First-principles data

Experimentally, Cd3P2 (P42/nmc) has a formation enthalpy of -120 kJ/mol, or -0.24 eV/atom (298 K, thermochemical tables). HSE06+D3 predicts that alpha-Cd₃P₂ has a formation energy of -0.1 eV/atom.
DFT-r2SCAN predicts that Ga₃SbNAs₃ (space group No. 25) has a formation energy of 0.0 eV/atom.
r2SCAN+SOC predicts that Ag6CdGa (space group P4/mmm) has a formation energy of 0.0 eV/atom.
MS1 predicts that TaTiSe₄ (space group No. 10) (remark: doubtful: it includes the strain energy of another functional's geometry) has a formation energy of -0.9 eV/atom.
DFT (LDA) predicts that CdHgZnSe3 (space group Cm) (remark: doubtful: it includes the strain energy of another functional's geometry) has a formation energy of -0.4 eV/atom.
DFT-HSE06 gives AlBO3 (space group Cc) a formation energy of -2.7 eV/atom.
DFT-r2SCAN gives CaMg₅Se₆ (space group No. 8) a formation energy of -1.5 eV/atom.
DFT-r2SCAN gives HfZr (space group No. 51) a formation energy of 0.0 eV/atom.
AM05 gives L12 Fe₃Pt a formation energy of 0.0 eV/atom.
r2SCAN+rVV10 gives LiLaEuSe₃ (space group No. 12) a formation energy of -2.1 eV/atom.
DFT-r2SCAN predicts that SrAg₂Se₂ (space group No. 164) has a formation energy of -1.0 eV/atom.
DFT-r2SCAN gives VMnFeGa (space group No. 216) a formation energy of -0.2 eV/atom.